DFT results

| formula | space group | system | experiment | functional | volume per atom [Å³/atom] |
|---|---|---|---|---|---|
| HgI2 | Cmc21 | at 2 GPa | HgI2 (Cmc21) at ambient pressure: volume 40.75 Å³/atom (diffraction) | r2SCAN+D3(BJ) | 35 |